Calculations on AgCu<sub>2</sub>SbS<sub>4</sub> [I-42m] with r2SCAN+rVV10 yield a volume of 20.5 Å³ per atom.
With r2SCAN meta-GGA, we obtain for YCu4Al8 [I4/mmm] a mean Bader basin volume (Y) of 15.7 Å³, a mean Bader basin volume (Cu) of 18.5 Å³ and a mean Bader basin volume (Al) of 13.1 Å³.
With PBEsol+DMFT, we obtain for intermetallic FeCo<sub>3</sub>Ni<sub>4</sub> [Immm] ((100) in-plane biaxial strain of +0.8%) a calculated band gap of 0.00 eV.
Calculations on NiNO<sub>2</sub>F<sub>6</sub> [Cmmm] (lattice fixed to that of PtNO<sub>2</sub>F<sub>6</sub>) with rev-vdW-DF2 (remark: doubtful: the average over energy may be far from the value at the Fermi level itself, and can even change the other way) yield a density of states within about 0.2 eV of the Fermi level of 0.976 states/eV per atom.
Calculations on a self-trapped hole in BaSr4Au2O8 [I4/mmm] with r2SCAN meta-GGA yield a trapping energy of 0.27 eV, a level above valence band of 0.96 eV, a distortion energy of 0.69 eV and a hopping barrier of 0.10 eV.
Calculations on the strontium zinc oxide SrZnO<sub>2</sub> [Pnma] with r2SCAN+rVV10 yield a shear modulus of 55 GPa and a Young's modulus of 141 GPa.
With r2SCAN + SOC, we obtain for CB electrons in rock-salt CaO [Fm-3m] a Seebeck coefficient at 600 K (doping 1e+18 per cm³) of -621 μV/K, a Seebeck coefficient at 600 K (doping 1e+19 per cm³) of -423 μV/K, a Seebeck coefficient at 600 K (doping 1e+20 per cm³) of -231 μV/K and a Seebeck coefficient at 600 K (doping 1e+21 per cm³) of -78 μV/K.
Calculations on intermetallic CaRhZn<sub>2</sub>Ga [Imm2] with r2SCAN meta-GGA yield an interband ε2 (3 eV) of 9.5 and an interband ε2 (5 eV) of 4.7.
With r2SCAN+rVV10, we obtain for InNbF8 [Pbcn] a net moment of 0.00 μB per atom.
With r2SCAN meta-GGA, we obtain for intermetallic Ba<sub>3</sub>Pd<sub>3</sub>In<sub>8</sub> [Immm] an electrons per atom (filled shells, Ba 5p) of 5.9, a band centre from the Fermi level (filled shells, Ba 5p) of -13.76 eV, an electrons per atom (filled shells, Pd 4d) of 9.5, a band centre from the Fermi level (filled shells, Pd 4d) of -2.79 eV, an electrons per atom (filled shells, In 5s) of 1.2 and a band centre from the Fermi level (filled shells, In 5s) of -5.54 eV.
Calculations on the potassium gallium oxide K<sub>3</sub>GaO<sub>3</sub> [C2/m] with r2SCAN shifted to the HSE06 gap yield a refractive index at 589 nm (at 39° from a) of 1.66, a refractive index at 589 nm (along b) of 1.69 and a refractive index at 589 nm (at 51° from c) of 1.70.
Calculations on intermetallic MnFe<sub>2</sub>Co<sub>3</sub> [P4/mmm] with r2SCAN+rVV10 yield an energy of formation of -0.25 eV per atom.
Calculations on C14 Laves phase TaFe<sub>2</sub> with r2SCAN meta-GGA yield a shear modulus of 103 GPa and a Young's modulus of 263 GPa. In experiments on it, the Young's modulus is 282 GPa (nanoindentation).
With r2SCAN meta-GGA, we obtain for the indium hafnium fluoride In<sub>3</sub>HfF<sub>7</sub> [Cm] (remark: has imaginary modes) an electronic permittivity of 3.43, a refractive index of 1.85, a birefringence of 0.179, a reflectance below the gap of 0.089, an electronic polarisability of 23.4 Å³ per formula unit and a highest polar longitudinal frequency of 584 cm-1.
With r2SCAN meta-GGA, we obtain for the titanium chromium silicide TiCrSi<sub>4</sub> [P2] (remark: metallic, and in good metals electrons carry most of the heat) a bulk over shear modulus of 1.12, a longitudinal sound speed of 8.76 km/s, a transverse sound speed of 5.60 km/s, a mean sound speed of 6.15 km/s, a Debye temperature of 782 K and a minimum lattice thermal conductivity of 2.0 W/(m K).
With r2SCAN0, we obtain for spinel ZnCo<sub>2</sub>O<sub>4</sub> a volume of 9.2 Å³ per atom.
With r2SCAN+rVV10 with HSE06 band edges, we obtain for the lead zirconate (100) (Pbam)/strontium zirconate (001) (Pnma) heterojunction, fit 3 a valence offset (film less substrate) of 1.69 eV and a conduction offset (film less substrate) of -0.0764 eV.
With HSE06 hybrid DFT, we obtain for the (001) surface of Ca2NH [Fd-3m] (12.5 Å film) a calculated band gap of 2.31 eV.
Calculations on Ta<sub>2</sub>Ru<sub>2</sub>SbAs [Pm] with r2SCAN meta-GGA yield a bulk over shear modulus of 2.63, a longitudinal sound speed of 5.11 km/s, a transverse sound speed of 2.57 km/s, a mean sound speed of 2.88 km/s, a Debye temperature of 324 K and a minimum lattice thermal conductivity of 0.82 W/(m K).
Calculations on a SrNb<sub>4</sub>O<sub>6</sub>(001) (P4/mmm)/rubidium calcium fluoride (100) (Pm-3m) stack with r2SCAN+rVV10 yield a shortest distance across of 2.30 Å and an interface dipole of 2.16 eV.
With r2SCAN+U, we obtain for NiSeO<sub>2</sub> [P1] (temperature: 300 K) a median free path (heat carriers) of 33 nm, a median speed (heat carriers) of 2.4 km/s and a median lifetime (heat carriers) of 12 ps.
With r2SCAN meta-GGA, we obtain for intermetallic TiMnRhGa [I-4m2] a net moment of 0.00 μB per atom.
With r2SCAN meta-GGA, we obtain for the barium strontium silver oxide Ba<sub>2</sub>SrAg<sub>3</sub>O<sub>6</sub> [P4/mmm] a states at the Fermi level per eV per atom of its element (Ag 4d) of 0.37, a states at the Fermi level per eV per atom of its element (Ba 5d) of 0.043, a states at the Fermi level per eV per atom of its element (Sr 4d) of 0.004 and a states at the Fermi level per eV per atom of its element (O 2p) of 0.52.
Calculations on WMo<sub>3</sub>Te<sub>2</sub>S<sub>6</sub> [P-6m2] (temperature: 600 K) with r2SCAN+rVV10 yield a cubic forces at classical thermal displacements percent of harmonic of 17, a four phonon percent of heat carrying phonons scattering of 8 and a tunnelling percent of conductivity of 0.00.
With r2SCAN meta-GGA, we obtain for intermetallic BaMgAg<sub>2</sub>Zn [Imm2] a permittivity at 633 nm (ε1) of -11 and a permittivity at 633 nm (ε2) of 9.8.
Calculations on intermetallic DyAuIn [P-62m] with r2SCAN meta-GGA yield an interband ε2 (0.5 eV) of 11, an interband ε2 (0.75 eV) of 9.5, an interband ε2 (1 eV) of 32, an interband ε2 (1.25 eV) of 44, an interband ε2 (1.5 eV) of 37 and an interband ε2 (2 eV) of 21.
Calculations on Pb2CrO5 [C2/m] with r2SCAN shifted to the HSE06 gap yield a refractive index at 589 nm (nearly perpendicular to the bc plane) of 2.36, a refractive index at 589 nm (along b) of 2.38 and a refractive index at 589 nm (at 4° from c) of 2.50. In the lab, it shows a refractive index of 2.65 (phoenicochroite, at 589 nm, greatest principal value).
Calculations on Sr2Pb2HoCu3O8 [P21/c] with r2SCAN meta-GGA (remark: 4f levels left out; 4f moments left out) yield a gap slope with pressure of -2.0 meV/GPa, a calculated gap slope with log volume of 0.21 eV, a log moment slope with log volume of 0.28 and a hydrostatic bulk modulus of 103 GPa.
With r2SCAN meta-GGA, we obtain for the praseodymium palladium germanide Pr<sub>3</sub>Pd<sub>4</sub>Ge<sub>4</sub> [Immm] a shear modulus of 35 GPa and a Young's modulus of 94 GPa.
With r2SCAN+rVV10, we obtain for the silver gold selenide AgAuSe [P2<sub>1</sub>] a rms displacement at 298 K (Ag, a) of 0.205 Å, a rms displacement at 298 K (Ag, b) of 0.128 Å, a rms displacement at 298 K (Ag, c) of 0.122 Å, a rms displacement at 298 K (Au, a) of 0.173 Å, a rms displacement at 298 K (Au, b) of 0.110 Å and a rms displacement at 298 K (Au, c) of 0.117 Å.
With r2SCAN+rVV10, we obtain for the (210) surface of rock-salt PbSe [Fm-3m] a surface energy of 0.45 J/m².
Calculations on intermetallic Zr<sub>3</sub>Rh<sub>2</sub>Ga<sub>4</sub> [P-6] (pressurized to 8 GPa) with HSE06 hybrid DFT yield a density of states within about 0.2 eV of the Fermi level of 0.201 states/eV per atom.